| crystal | space group | case | functional | remark | result | experiment |
|---|---|---|---|---|---|---|
| As2Se5 | Fdd2 | - | DFT (PBEsol) | doubtful | lattice constant c 5.896 Å | - |
| Ta2MnPd9 | #139 | ε_[100] = +1.2%, uniaxial | DFT (r2SCAN) | not the ground state | lattice constant c 23.39 Å; density 12.54 g/cm³; mean distance to the nearest neighbour 2.750 Å; shortest distance from Pd to its first shell of neighbours 2.739 Å; longest distance from Pd to its first shell of neighbours 2.829 Å; mean transverse strain -0.341 % | - |
| ScRhSnAl4 | #123 | -0.5% (100) biaxial strain | DFT (r2SCAN) | - | lattice constant c 6.790 Å; density 5.016 g/cm³; mean distance to the nearest neighbour 2.643 Å; shortest distance from Sc to its first shell of neighbours 2.969 Å; longest distance from Sc to its first shell of neighbours 3.021 Å; strain normal to the (100) plane 0.241 % | - |
| Sr4WSnO8 | #123 | ε_[100] = +1.5%, uniaxial | DFT (r2SCAN) | - | lattice constant c 12.76 Å; density 6.330 g/cm³; mean distance to the nearest neighbour 2.142 Å; shortest distance from W to its first shell of neighbours 1.987 Å; longest distance from W to its first shell of neighbours 2.084 Å; mean transverse strain -0.310 % | - |
| YbAgBi | #186 | - | DFT (r2SCAN) | - | lattice constant c 7.711 Å | a = 4.806, c = 7.776 Å (powder XRD) |
| TiAl3-type Pd3In | #139 | ε_[100] = +1.5%, uniaxial | DFT (r2SCAN) | - | lattice constant c 7.457 Å; density 11.18 g/cm³; mean distance to the nearest neighbour 2.780 Å; shortest distance from Pd to its first shell of neighbours 2.778 Å; longest distance from Pd to its first shell of neighbours 2.940 Å; mean transverse strain -0.584 % | unstrained Pd3In (I4/mmm): a = 4.1, c = 7.476 Å |
| Li2CdSiSe4 | #82 | ε_[100] = -1.6%, uniaxial | hybrid DFT (HSE06) | - | lattice constant c 11.20 Å; density 4.031 g/cm³; mean distance to the nearest neighbour 2.396 Å; shortest distance from Si to its first shell of neighbours 2.278 Å; longest distance from Si to its first shell of neighbours 2.279 Å; mean transverse strain 0.548 % | - |